Calculated properties

Compound  Symmetry  Case  Theory  Remark  Result  lab value
BaZrB2O6  Pmn21  -  r2SCAN  without LO-TO splitting  highest zone-center phonon 1452 cm-1  -
lead(II) tellurite  R3m, #160  -  r2SCAN  -  density 6.41 g/cm³; cohesive energy 3.87 eV/atom  PbTeO3 (plumbotellurite): density = 7.16 g/cm³ (X-ray)
Cs2TiWN4  I-4, #82  -  r2SCAN  -  formation energy -1.01 eV/atom  -
AcCu3Te3  R-3, #148  -  r2SCAN  -  formation energy -0.65 eV/atom  -
CuMnSeI  I212121  -  r2SCAN  -  largest atomic moment 4.21 μB; magnetisation 0.00 T; lead of parallel spins over the best other order -72 meV per magnetic atom  -
Sc2Ge2Te5  P-3m1, #164  -3% (0001) biaxial strain  rVV10  -  hole mass (harmonic mean over directions) 0.375 m_e; energy relative to the unstrained cell 14.23 meV/atom; mean in-plane stress, positive in tension -2.659 GPa  -
CdTe, doped with 10^20.7 cm⁻³ P, grown at 1000 °C with anion share 1  -  -  VASP (PBEsol)  in holes, at the solubility limit  log10 of the doping limit per cm³ 18.94  -
rock salt strontium monoselenide  -  -  PBE  without LO-TO splitting  highest zone-center phonon 127 cm-1  zone-centre TO phonon = 141 cm⁻¹
Li8Sr2Ga9  R3m, #160  -  r2SCAN  -  volume 18.3 Å³/atom  -
rhombohedral perovskite lanthanum aluminum oxide  -  external pressure of 8 GPa  WC  -  computed band gap 3.80 eV  LaAlO3 (perovskite, R-3c) at ambient pressure: band gap = 5.6 eV
(10-11)-oriented anti-CdI2-type dititanium monoxide surface  -  11.4-Å-thick slab  r2SCAN  -  density of states within about 0.2 eV of the Fermi level 0.530 states/eV per atom  -
MnGeTe3  R-3, #148  -  r2SCAN  -  density 5.70 g/cm³; energy above competing phases -2 meV/atom; cohesive energy 3.05 eV/atom; states at Fermi level 0.42 per eV per atom  -
Sr6N3Br2F  P-3m1, #164  -  r2SCAN  -  formation energy -1.70 eV/atom  -
Nb3B2  P4/mbm  -  r2SCAN  -  bulk modulus 245 GPa  -
Li7Au2N3  R-3m, #166  -  r2SCAN  -  computed band gap 0.48 eV  -
cristobalite-like GeSe2  I-42d  -  PBEsol  -  elastic constant C13 20.90 GPa; elastic constant C33 35.36 GPa; elastic constant C44 21.13 GPa; Poisson's ratio (Hill average) 0.245; longitudinal speed of sound in a polycrystal 2.639 km/s; transverse speed of sound in a polycrystal 1.534 km/s  -
RuPt2NiAl4  Pmmm, #47  -  r2SCAN  -  density of states within about 0.4 eV of the Fermi level 0.335 states/eV per atom; shear modulus (Hill average) 70.89 GPa; Young's modulus (Hill average) 190.5 GPa; Poisson's ratio (Hill average) 0.344; longitudinal speed of sound in a polycrystal 5.402 km/s; transverse speed of sound in a polycrystal 2.637 km/s  -
AgLu2CuSe4  Pmn21, #31  spin-restricted  r2SCAN+D4  -  formation energy -1.34 eV/atom  -
anti-PbCl2-type dirubidium sulfide  -  -  r2SCAN+rVV10  -  volume 34.1 Å³/atom  Rb2S (Fm-3m): volume = 37.31 Å³/atom (diffraction)
beta-divanadium nitride  P-31m, #162  uniaxially strained by -1% along [11-20]  PET-OMAD-S (machine-learned potential)  -  energy relative to the unstrained cell 1.044 meV/atom; uniaxial stress, positive in tension -3.188 GPa  -
antifluorite sodium monoxide  -  -  PET-OMAD-S (machine-learned potential)  -  mean lattice thermal conductivity at 300 K 6.701 W/(m K); mean lattice thermal conductivity at 300 K with a single isotope of each element 6.702 W/(m K)  -
Cs2Pd3S4  Fmmm  -  r2SCAN  -  density 4.87 g/cm³; energy above competing phases -98 meV/atom; cohesive energy 3.73 eV/atom  Cs2Pd3S4 (C2/m): density = 4.93 g/cm³ (pycnometry)
CdSnF6  R-3  -  PBE  -  volume 16.7 Å³/atom  volume = 15.06 Å³/atom (diffraction)
HfNbB4  Pmmm  -  RPBE  -  density of states within about 0.4 eV of the Fermi level 0.242 states/eV per atom  -
AcPt2Ge2  I4/mmm, #139  -  r2SCAN  -  volume 20.7 Å³/atom  -
wurtzite zinc monoxide  -  -0.75% (0001) biaxial strain  LDA  -  computed smallest direct gap 0.800 eV  unstrained ZnO (hexagonal, P63mc): band gap = 3.3 eV
(11-20)-oriented SiGe surface  R-3m, #166  7.9-Å-thick slab passivated with hydrogen  HSE06  -  computed smallest direct gap 1.803 eV  -
Mg2Zn3Al  P63/mmc, #194  -  r2SCAN  -  volume 16.6 Å³/atom  -
TaIrGe  I4mm, #107  -  PBE  -  formation energy -0.30 eV/atom  -
ScInN2  Pmn21, #31  uniaxially strained by +0.8% along [001]  LDA  -  hole mass (harmonic mean over directions) 1.050 m_e; energy relative to the unstrained cell 0.221 meV/atom; uniaxial stress, positive in tension 0.617 GPa  -
ScV2B6  P6/mmm, #191  -  r2SCAN  -  density 4.65 g/cm³; cohesive energy 6.43 eV/atom; states at Fermi level 0.31 per eV per atom  -
WCoB2  Pnma  -  r2SCAN  -  density 12.11 g/cm³; energy above competing phases 88 meV/atom; cohesive energy 6.54 eV/atom; states at Fermi level 0.47 per eV per atom  -